Computed values

a study of an altermagnet's splitting in HSE06 (with r2SCAN+U's k-mesh correction) gives ZnFeOF3 in Cc (remark: from a coarse k-mesh) a mean altermagnetic splitting in HSE06 of 0.071 eV.
Experiment gives Ag3In (Pm-3m) a volume of 17.79 Å³/atom (diffraction). r²SCAN gives α′-Ag3In in Pm-3m a volume of 18.3 Å³/atom.
LDA gives ScInN2 in P4/nmm (SL with (m, n) = (2, 2)) an energy of formation of -1.13 eV/atom.
PBE predicts that CsAcBr4 in P4/nbm has a density of 4.74 g/cm³, an energy above competing phases of 82 meV/atom and a cohesive energy of 3.60 eV/atom.
rev-vdW-DF2 predicts that CaBeAsI in P-3m1 has a density of 4.24 g/cm³ and an energy above competing phases of 58 meV/atom.
r2SCAN+rVV10 gives LaPdBi2 in P4/nmm a density of 10.17 g/cm³, an energy above competing phases of 4 meV/atom, a cohesive energy of 4.26 eV/atom and a states at Fermi level of 0.67 per eV per atom.
r²SCAN predicts that NaW2O6 in I4/mmm has a least plasma energy over polarisations of 4.53 eV, a share of sunlight that a flat surface absorbs of 42 %, a plasmonic quality −ε1/ε2 at 633 nm of 1.30, a reflectance at 633 nm of 53 %, a transmittance of daylight through a film 10 nm thick of 98 % and a contrast of the reflectance between polarisations at 633 nm of 8 points.
PBEsol predicts that TiCuAl in I4mm has a volume of 14.1 Å³/atom.
When Cr2B (phase not stated) is measured, the work function is 2.58 eV (298 K). PBE predicts that the Cr2B(101) surface in I4/mcm (non-spin-polarized) has a work function of 4.22 eV.
When RbGeBr3 (Pna21) is measured, the volume is 34.80 Å³/atom (diffraction). r2SCAN+rVV10 predicts that cubic RbGeBr3 in Pm-3m has a volume of 32.4 Å³/atom.
In experiments on Li2S (fluorite, Fm-3m) at ambient pressure, a = 5.71 Å (X-ray diffraction) and the density is 1.63 g/cm³ (X-ray). PBEsol gives antifluorite Li2S in Fm-3m (pressurized to 3 GPa) a lattice constant a of 5.537 Å, a density of 1.797 g/cm³, a mean distance to the nearest neighbour of 2.398 Å, a shortest distance from S to its first shell of neighbours of 2.398 Å, a longest distance from S to its first shell of neighbours of 2.398 Å and a change in volume of -6.118 %.
r2SCAN+rVV10 gives Cs2AuScI6 in P4/mmm an energy above competing phases of 106 meV/atom.
When Cu2ZnSiSe4 (orthorhombic, Pmn21) is measured, the density is 5.22 g/cm³. r2SCAN+rVV10 predicts that kesterite Cu2ZnSiSe4 has a density of 5.34 g/cm³, an energy above competing phases of -2 meV/atom and a cohesive energy of 3.68 eV/atom.
r²SCAN predicts that La2Ni14Si3 in R-3m has a density of 8.18 g/cm³, an energy above competing phases of 21 meV/atom, a cohesive energy of 5.00 eV/atom and a states at Fermi level of 0.75 per eV per atom.
r²SCAN predicts that CaZn(CN)4 in P4/nbm has a calculated band gap of 5.08 eV.
r²SCAN predicts that ScHfTc2 in Fm-3m has an energy of formation of -0.27 eV/atom.